HSE06 gives the CoRuSc6(100) surface in I4/mmm, No. 139 (film 11.1 angstroms in thickness) a density of states within about 0.2 eV of the Fermi level of 0.496 states/eV per atom, a spin polarisation near the Fermi level of 48.99 % and a largest spin moment on one atom of 1.657 μB.
HSEsol gives Cu2MgBaP2 in P-3m1, No. 164 (under biaxial strain of +3% in the (10-10) plane) a density of states within about 0.2 eV of the Fermi level of 0.055 states/eV per atom.
LDA predicts that Sn2Si7C in R3m, No. 160 has a density of states within about 0.2 eV of the Fermi level of 0.099 states/eV per atom.
optB86b-vdW predicts that OsTiSr2O6 in Fm-3m, No. 225 has a density of states within about 0.2 eV of the Fermi level of 0.518 states/eV per atom.
HSEsol predicts that Ti2HfScO4 in P2/m, No. 10 has a density of states within about 0.2 eV of the Fermi level of 0.405 states/eV per atom.
MVS predicts that manganese aluminum boride MAB phase (+2% uniaxial deformation along [001]) has a density of states within about 0.2 eV of the Fermi level of 0.612 states/eV per atom, a spin polarisation near the Fermi level of -36.91 % and a largest spin moment on one atom of 2.449 μB. Measurements on unstrained Mn2AlB2 (Cmmm) find an ordered moment of 0.71 μB (for Mn, 1.6 K, neutron powder diffraction).
HSE06 predicts that the D022 Ni3Ta(100) surface (film 5.4 angstroms in thickness) has a density of states within about 0.2 eV of the Fermi level of 0.561 states/eV per atom.
LDA (VWN) predicts that CuAu in Pm-3m, No. 221 (under biaxial strain of -1.2% in the (001) plane) has a density of states within about 0.2 eV of the Fermi level of 0.309 states/eV per atom and a mean Fermi velocity of 10.63 10⁵ m/s.
sX-LDA gives rock-salt AlP in Fm-3m a density of states within about 0.2 eV of the Fermi level of 0.276 states/eV per atom and a mean Fermi velocity of 7.477 10⁵ m/s.
PBEsol gives ZnLiRbF6 in P312, No. 149 (using the RbLiHgF6 cell parameters) (remark: doubtful: two programs disagree under PBEsol) a density of states within about 0.2 eV of the Fermi level of 1.564 states/eV per atom.
r2SCAN predicts that W2Mo2Ni in P1 has a density of states within about 0.2 eV of the Fermi level of 0.950 states/eV per atom.
r²SCAN+rVV10 gives TiZrSe3Te in P3m1, No. 156 a density of states within about 0.2 eV of the Fermi level of 0.216 states/eV per atom.
r2SCAN predicts that PdAl2 in Fm-3m (-0.5% biaxial strain in the (110) plane) has a density of states within about 0.2 eV of the Fermi level of 0.367 states/eV per atom, a mean Fermi velocity of 11.09 10⁵ m/s, an energy relative to the unstrained cell of 0.306 meV/atom and a mean in-plane stress, positive in tension of -0.750 GPa.
v2-sregTM gives tantalum hemicarbide in R-3m, No. 166 (using the Hf2C cell parameters) a density of states within about 0.2 eV of the Fermi level of 0.644 states/eV per atom and a mean Fermi velocity of 2.777 10⁵ m/s.
HSE06 gives cubic perovskite strontium ferrate(IV) in Pm-3m, No. 221 a density of states within about 0.2 eV of the Fermi level of 0.079 states/eV per atom, a spin polarisation near the Fermi level of 100 % and a largest spin moment on one atom of 3.641 μB. Experimentally, it has an ordered moment of 2.7 μB (cubic perovskite, for Fe, 77 K, stoichiometric, helical order).
r²SCAN+rVV10 predicts that Al2Ga2BSb5 in R3m, No. 160 has a density of states within about 0.2 eV of the Fermi level of 0.029 states/eV per atom.